Calculated properties

Within a learned potential, harmonic, on a structure that the potential relaxed and DFT didn't, Ag3 S4 Sb1 (space group R3c) is found to have a ratio of the lowest phonon gap's upper edge to its lower (1 if there is no gap) by a learned potential of 1.16, a zero-point energy by a learned potential of 31.6 meV per atom and a vibrational entropy at 298 K by a learned potential of 312.0 J/(mol K).
Within PBEsol, bcc vanadium (V) (external pressure of 6 GPa) is found to have a mean linear thermal expansion coefficient at 300 K of 7.028 10⁻⁶/K, a mean Grüneisen parameter at 300 K of 1.460, a heat capacity at constant pressure at 300 K of 24.33 J/(mol K) and an entropy at 298.15 K of 28.92 J/(mol K). In experiments on V (Im-3m) at ambient pressure, the linear thermal expansion coefficient is 8.3 10⁻⁶/K (286 to 373 K), the Grüneisen parameter is 1.29 and the standard entropy is 28.9 J/(mol K) (298.15 K, evaluated compilation). In experiments on V (bcc, Im-3m) at ambient pressure, the heat capacity is 25.6 J/(mol K) (293 K).
Within PBEsol, harmonic, dysprosium palladium antimonide (DyPdSb) (space group P6_3mc) is found to have a vibrational entropy at 298 K by PBEsol of 123.3 J/(mol K), a lowest phonon among the waves that double the cell (negative if imaginary) by PBEsol of 52 cm⁻¹, a highest phonon at Γ without the LO shift by PBEsol of 173 cm⁻¹, a mean phonon frequency by PBEsol of 118 cm⁻¹, a zero-point energy by PBEsol of 21.9 meV per atom and a ratio of the lowest phonon gap's upper edge to its lower (1 if there is no gap) by PBEsol of 1.
intermetallic SmTlPb2 (space group P4/mmm) (element: Sm) was studied in a learned potential, harmonic, at constant volume, on a structure that the potential relaxed and DFT didn't, where its harmonic heat capacity at 298 K by a learned potential equals 98.8 J/(mol K).
Within PET-OMAD, anharmonic (SCPH), at 300 K, on a structure that the potential relaxed and DFT didn't, H1 Mo2 N1 (space group R-3m) (temperature: 300) is found to have a volume at 300 K by SCPH in a learned potential of 9.19 Å³ per atom and a vibrational entropy at 300 K by SCPH in a learned potential of 60.0 J/(mol K).
Within r2SCAN+rVV10, harmonic, yttrium silver sulfide (YAgS2) (space group R-3m) is found to have a ratio of the lowest phonon gap's upper edge to its lower (1 if there is no gap) by r2SCAN of 1.09, a zero-point energy by r2SCAN of 29.1 meV per atom, a vibrational entropy at 298 K by r2SCAN of 154.8 J/(mol K) and a harmonic heat capacity at 298 K by r2SCAN of 94.0 J/(mol K).
lithium yttrium sulfide (LiYS2) (space group R-3m) was studied in PET-OMAD-S (machine-learned potential), where its lowest optical phonon at the zone centre (negative if imaginary) equals 160.9 cm⁻¹, its mean linear thermal expansion coefficient at 300 K equals 21.92 10⁻⁶/K, its thermal expansion coefficient across the c axis at 300 K equals 16.12 10⁻⁶/K, its thermal expansion coefficient along the c axis at 300 K equals 33.51 10⁻⁶/K, its mean Grüneisen parameter at 300 K equals 1.688 and its heat capacity at constant pressure at 300 K equals 94.88 J/(mol K).
Within a learned potential, quasi-harmonic to first order, at constant pressure, on a structure that the potential relaxed and DFT didn't, As1 B2 Ir5 Mg2 (space group P4/mbm) is found to have a heat capacity at constant pressure at 300 K by a learned potential of 221 J/(mol K).
barium lanthanum platinum oxide (BaLa2PtO5) (space group P4/mbm) (element: Ba) was studied in PBEsol, harmonic, where its ratio of the lowest phonon gap's upper edge to its lower (1 if there is no gap) by PBEsol equals 1.34, its zero-point energy by PBEsol equals 47.6 meV per atom, its vibrational entropy at 298 K by PBEsol equals 253.8 J/(mol K), its mean frequency of Ba's vibrations by PBEsol equals 79 cm⁻¹, its mean force constant of Ba by PBEsol equals 61 N/m and its root-mean-square displacement of Ba along one axis at 0 K by PBEsol equals 0.0415 Å.
Within a learned potential, harmonic, on a structure that the potential relaxed and DFT didn't, cesium erbium cadmium telluride (CsErCdTe3) (space group Cmcm) (element: Cs) is found to have a ratio of the lowest phonon gap's upper edge to its lower (1 if there is no gap) by a learned potential of 1, a zero-point energy by a learned potential of 16.9 meV per atom, a vibrational entropy at 298 K by a learned potential of 293.4 J/(mol K), a mean frequency of Cs's vibrations by a learned potential of 54 cm⁻¹ and a root-mean-square displacement of Cs along one axis at 298 K by a learned potential of 0.160 Å.
Within PBEsol, quasi-harmonic to first order, at constant pressure, with the electrons' part, if any, B2 C6 Sr1 (space group P6/mmm) is found to have a heat capacity at constant pressure at 300 K by PBEsol of 102.6 J/(mol K).
Within PET-OMAD-S (machine-learned potential), tantalum niobium carbide (TaNbC2) (space group P-3m1) is found to have a lowest optical phonon at the zone centre (negative if imaginary) of 130.1 cm⁻¹, a mean linear thermal expansion coefficient at 300 K of 6.102 10⁻⁶/K, a thermal expansion coefficient across the c axis at 300 K of 8.759 10⁻⁶/K, a thermal expansion coefficient along the c axis at 300 K of 0.789 10⁻⁶/K, a mean Grüneisen parameter at 300 K of 1.846 and a heat capacity at constant pressure at 300 K of 76.92 J/(mol K).